First-principles data

Q: What does PET-OMAD-S (machine-learned potential) give for tetragonal ZnInGaSe4 in I-4, No. 82?
A: The mean linear thermal expansivity at 300 K is 16.82 10⁻⁶/K, the mean Gruneisen parameter ⟨γ⟩ (300 K) is 1.181, the isobaric heat capacity at 300 K is 169.33 J/(mol K) and the absolute entropy at 298.15 K is 266.98 J/(mol K).

Task: estimate the PBEsol, quasi-harmonic to first order, at constant pressure, with the electrons' part, if any result for hexagonal Sc2Os3Al in P63/mmc, No. 194.
Answer: constant-pressure heat capacity at 300 K calculated with PBEsol 145.8 J/(mol K)

Q: What does a learned potential, quasi-harmonic to first order, at constant pressure, on a structure that the potential relaxed and DFT didn't give for cubic CuSc2S4 in Fd-3m, No. 227?
A: The MLIP-predicted specific heat at constant pressure at 300 K is 158.9 J/(mol K).

Q: What does PBEsol give for MoP in P-6m2?
A: The lowest zone-centre optic mode frequency (negative when imaginary) is 409.9 cm^-1, the mean linear thermal expansivity at 300 K is 5.167 10⁻⁶/K, the linear thermal expansivity normal to the c-axis at 300 K is 5.271 10⁻⁶/K, the α_c at 300 K is 4.960 10⁻⁶/K, the mean Gruneisen parameter ⟨γ⟩ (300 K) is 1.454 and the isobaric heat capacity at 300 K is 42.72 J/(mol K).

Task: estimate the PBEsol, harmonic result for trigonal Li3PrSb2 in P-3m1, No. 164.
Answer: PBEsol vibrational entropy S_vib at 298 K 190.8 J/(mol K), PBEsol-calculated frequency of the lowest-lying cell-doubling phonon (negative for an unstable mode) 43 cm^-1, PBEsol maximum zone-center phonon frequency without the nonanalytic term 389 cm^-1, ⟨ω_ph⟩ from PBEsol 202 cm^-1, phonon zero-point energy (ZPE) with the PBEsol functional 37.5 meV atom⁻¹ and top-to-bottom frequency ratio of the lowest-lying gap in the PBEsol phonon spectrum (1 when there is no gap) 1.39

Task: estimate the PET-OMAD-S (machine-learned potential) result for cubic lithium antimonide (Li3Sb) in Fm-3m, No. 225.
Answer: lowest zone-centre optic mode frequency (negative when imaginary) 175.2 cm^-1, mean linear thermal expansivity at 300 K 35.48 10⁻⁶/K, mean Gruneisen parameter ⟨γ⟩ (300 K) 1.629, isobaric heat capacity at 300 K 92.44 J/(mol K) and absolute entropy at 298.15 K 110.24 J/(mol K)

As measured, Na3AlF6 (cryolite, P21/c) has a heat capacity of 216.05 J/(mol K) (273 K).
Q: What does PBEsol, quasi-harmonic to first order, at constant pressure, with the electrons' part, if any give for trigonal sodium aluminum fluoride (Na3AlF6) in P-31c, No. 163?
A: The constant-pressure heat capacity at 300 K calculated with PBEsol is 217 J/(mol K).

Q: What does PBEsol give for maldonite (Au2Bi)?
A: The lowest zone-centre optic mode frequency (negative when imaginary) is 19.00 cm^-1, the mean linear thermal expansivity at 300 K is 17.12 10⁻⁶/K, the mean Gruneisen parameter ⟨γ⟩ (300 K) is 3.209, the isobaric heat capacity at 300 K is 78.09 J/(mol K) and the absolute entropy at 298.15 K is 166.86 J/(mol K).

Task: estimate the PBEsol, harmonic result for D022-TiGa3 (element: Ga).
Answer: top-to-bottom frequency ratio of the lowest-lying gap in the PBEsol phonon spectrum (1 when there is no gap) 1, phonon zero-point energy (ZPE) with the PBEsol functional 31.9 meV atom⁻¹, PBEsol vibrational entropy S_vib at 298 K 129.2 J/(mol K), constant-volume heat capacity at 298 K (PBEsol, harmonic approximation) 93.6 J/(mol K), PBEsol gallium phonon band center 151 cm^-1 and PBEsol rms displacement of Ga along one axis at 298 K 0.085 Å

Task: estimate the PBEsol result for cubic TiNi2Al in Fm-3m, No. 225.
Answer: lowest zone-centre optic mode frequency (negative when imaginary) 117.5 cm^-1, mean linear thermal expansivity at 300 K 10.85 10⁻⁶/K, mean Gruneisen parameter ⟨γ⟩ (300 K) 1.872, isobaric heat capacity at 300 K 94.88 J/(mol K) and absolute entropy at 298.15 K 116.44 J/(mol K)

Task: estimate the PET-OMAD-S (machine-learned potential) result for cubic cesium silver antimony chloride (Cs2AgSbCl6).
Answer: lowest zone-centre optic mode frequency (negative when imaginary) 20.93 cm^-1, mean linear thermal expansivity at 300 K 27.86 10⁻⁶/K, mean Gruneisen parameter ⟨γ⟩ (300 K) 1.810, isobaric heat capacity at 300 K 254.4 J/(mol K) and absolute entropy at 298.15 K 501.2 J/(mol K)

Q: What does PBEsol, harmonic give for rhombohedral lanthanum oxyfluoride (LaOF)?
A: The top-to-bottom frequency ratio of the lowest-lying gap in the PBEsol phonon spectrum (1 when there is no gap) is 1, the phonon zero-point energy (ZPE) with the PBEsol functional is 46.9 meV atom⁻¹ and the PBEsol vibrational entropy S_vib at 298 K is 74.7 J/(mol K).

Q: What does PET-OMAD-S (machine-learned potential) give for CuAu-ordered In0.5Ga0.5P?
A: The mean linear thermal expansivity at 300 K is 4.695 10⁻⁶/K, the mean Gruneisen parameter ⟨γ⟩ (300 K) is 0.609, the isobaric heat capacity at 300 K is 44.84 J/(mol K) and the absolute entropy at 298.15 K is 60.30 J/(mol K).

Q: What does PET-OMAD, quasi-harmonic to first order, at constant pressure (on a structure that the potential relaxed and DFT didn't) give for ZrIrSn in F-43m?
A: The MLIP-predicted specific heat at constant pressure at 300 K is 73.2 J/(mol K).

Task: estimate the PET-OMAD, quasi-harmonic to first order, at constant pressure (on a structure that the potential relaxed and DFT didn't) result for hexagonal Nb2SnB in P63/mmc, No. 194.
Answer: MLIP-predicted specific heat at constant pressure at 300 K 84.4 J/(mol K)

Task: estimate the PET-MAD, harmonic (on a structure that the potential relaxed and DFT didn't) result for tetragonal LiTlCl2 in I4/mcm, No. 140.
Answer: first phononic band gap edge ratio from a machine-learned interatomic potential (upper/lower, 1 when there is no gap) 1.41, ZPE (MLIP) 26.8 meV atom⁻¹, vibrational entropy at 298 K by a learned potential 170.8 J/(mol K) and harmonic vibrational heat capacity at T = 298 K using a machine-learning force field (MLFF) 94.0 J/(mol K)

Q: What does PET-OMAD-S (machine-learned potential) give for tetragonal HfSnS4 in I-4, No. 82?
A: The lowest zone-centre optic mode frequency (negative when imaginary) is 69.46 cm^-1, the mean linear thermal expansivity at 300 K is 26.30 10⁻⁶/K, the mean Gruneisen parameter ⟨γ⟩ (300 K) is 0.602, the isobaric heat capacity at 300 K is 137.88 J/(mol K) and the absolute entropy at 298.15 K is 218.10 J/(mol K).

Task: estimate the PBEsol, harmonic result for rhombohedral Li4BaAl in R-3m, No. 166 (element: Ba).
Answer: top-to-bottom frequency ratio of the lowest-lying gap in the PBEsol phonon spectrum (1 when there is no gap) 1, phonon zero-point energy (ZPE) with the PBEsol functional 40.9 meV atom⁻¹, PBEsol vibrational entropy S_vib at 298 K 181.8 J/(mol K), PBEsol barium phonon band center 48 cm^-1, mean force constant of Ba (PBEsol) 22 N/m and PBEsol rms displacement of Ba along one axis at 0 K 0.0537 Å

Experimentally, ZnO (P63mc) has a linear thermal expansion coefficient of 4 10⁻⁶/K (zincite), a Grüneisen parameter of 0.801 (wurtzite, 298 K, thermodynamic, from expansion, bulk modulus and heat capacity), a heat capacity of 40.2 J/(mol K) (wurtzite, 298 K) and a standard entropy of 43.64 J/(mol K) (zincite, 298 K).
Task: estimate the PBEsol result for wurtzite ZnO in P63mc.
Answer: lowest zone-centre optic mode frequency (negative when imaginary) 87.53 cm^-1, mean linear thermal expansivity at 300 K 3.253 10⁻⁶/K, mean Gruneisen parameter ⟨γ⟩ (300 K) 0.506, isobaric heat capacity at 300 K 40.24 J/(mol K) and absolute entropy at 298.15 K 45.24 J/(mol K)

Q: What does a learned potential, harmonic, on a structure that the potential relaxed and DFT didn't give for orthorhombic MgNiGe in Pnma, No. 62 (element: Ge)?
A: The first phononic band gap edge ratio from a machine-learned interatomic potential (upper/lower, 1 when there is no gap) is 1, the ZPE (MLIP) is 34.6 meV atom⁻¹, the vibrational entropy at 298 K by a learned potential is 91.8 J/(mol K), the average vibrational frequency of Ge from a machine-learning potential is 172 cm^-1 and the rms displacement of Ge along one axis at 298 K from a machine-learned potential is 0.085 Å.

Q: What does a learned potential, harmonic, on a structure that the potential relaxed and DFT didn't give for rhombohedral sodium magnesium fluoride (NaMgF3) in R3c, No. 161?
A: The first phononic band gap edge ratio from a machine-learned interatomic potential (upper/lower, 1 when there is no gap) is 1, the ZPE (MLIP) is 53.0 meV atom⁻¹ and the vibrational entropy at 298 K by a learned potential is 112.5 J/(mol K).

Q: What does self-consistent phonons (a learned potential corrected by r2SCAN, on DFT's structure as the potential relaxed it when warm) give for α-BaZn2P2 (temperature: 300)?
A: The vibrational entropy at 300 K by SCPH in a potential corrected to r2SCAN is 167.5 J/(mol K) and the minimum T with no imaginary phonon modes (SCPH + r²SCAN-corrected MLIP) is 0.0 K.

Experimentally, NaBr (Fm-3m) has a linear thermal expansion coefficient of 42 10⁻⁶/K (rocksalt, 293 K), a Grüneisen parameter of 1.697 (rock salt, 298 K), a heat capacity of 51.4 J/(mol K) (298.15 K, evaluated compilation) and a standard entropy of 86.8 J/(mol K) (298 K).
Q: What does PET-OMAD-S (machine-learned potential) give for rock-salt NaBr in Fm-3m?
A: The mean linear thermal expansivity at 300 K is 40.62 10⁻⁶/K, the mean Gruneisen parameter ⟨γ⟩ (300 K) is 1.655, the isobaric heat capacity at 300 K is 51.54 J/(mol K) and the absolute entropy at 298.15 K is 86.70 J/(mol K).

Task: estimate the PBEsol, quasi-harmonic to first order, at constant pressure, with the electrons' part, if any result for matlockite-type barium fluoroiodide (BaIF) in P4/nmm, No. 129.
Answer: constant-pressure heat capacity at 300 K calculated with PBEsol 75.0 J/(mol K)

Task: estimate the PET-OMAD-S (machine-learned potential) result for antifluorite sodium selenide (Na2Se) in Fm-3m, No. 225.
Answer: lowest zone-centre optic mode frequency (negative when imaginary) 154.6 cm^-1, mean linear thermal expansivity at 300 K 31.50 10⁻⁶/K, mean Gruneisen parameter ⟨γ⟩ (300 K) 1.462, isobaric heat capacity at 300 K 75.00 J/(mol K) and absolute entropy at 298.15 K 113.49 J/(mol K)

Task: estimate the PBEsol, quasi-harmonic to first order, at constant pressure, with the electrons' part, if any result for Nb5Ga4 in P63/mcm.
Answer: constant-pressure heat capacity at 300 K calculated with PBEsol 215.1 J/(mol K)

Task: estimate the PET-OMAD-S (machine-learned potential) result for Mg8SiGe3 in Pm-3m.
Answer: mean linear thermal expansivity at 300 K 17.88 10⁻⁶/K, mean Gruneisen parameter ⟨γ⟩ (300 K) 1.509, isobaric heat capacity at 300 K 283.3 J/(mol K) and absolute entropy at 298.15 K 352.3 J/(mol K)

Q: What does r2SCAN, harmonic, at constant volume give for ZrV2H3 in R-3m (element: H)?
A: The C_v (r2SCAN, harmonic, T = 298 K) is 74.4 J/(mol K).

Q: What does a learned potential, quasi-harmonic to first order, at constant pressure, on a structure that the potential relaxed and DFT didn't give for hexagonal Zr3Mo2Ga3B in P63/mcm, No. 193?
A: The MLIP-predicted specific heat at constant pressure at 300 K is 204.3 J/(mol K).

Q: What does r2SCAN, harmonic give for tetragonal BaCu2S2 in I4/mmm, No. 139 (element: Cu)?
A: The r2SCAN ratio of the top to the bottom of the first phonon gap (1 if gapless) is 1.12, the ZPVE (r²SCAN) is 26.4 meV atom⁻¹, the r2SCAN vibrational entropy at 298 K is 195.5 J/(mol K), the C_v (r2SCAN, harmonic, T = 298 K) is 118.5 J/(mol K), the average vibrational frequency of Cu (r2SCAN) is 94 cm^-1 and the single-axis r.m.s. atomic displacement √⟨u²⟩ of Cu at T = 298 K (r2SCAN meta-GGA) is 0.135 Å.

Task: estimate the a learned potential, harmonic, at constant volume, on a structure that the potential relaxed and DFT didn't result for tetragonal LiLuO2 in I41/amd, No. 141 (element: Li).
Answer: harmonic vibrational heat capacity at T = 298 K using a machine-learning force field (MLFF) 81.2 J/(mol K)

Q: What does r2SCAN+rVV10, harmonic give for orthorhombic silicon diphosphide (SiP2) in Pnma, No. 62?
A: The r2SCAN ratio of the top to the bottom of the first phonon gap (1 if gapless) is 1.13, the ZPVE (r²SCAN) is 56.2 meV atom⁻¹, the r2SCAN vibrational entropy at 298 K is 60.0 J/(mol K) and the C_v (r2SCAN, harmonic, T = 298 K) is 62.1 J/(mol K).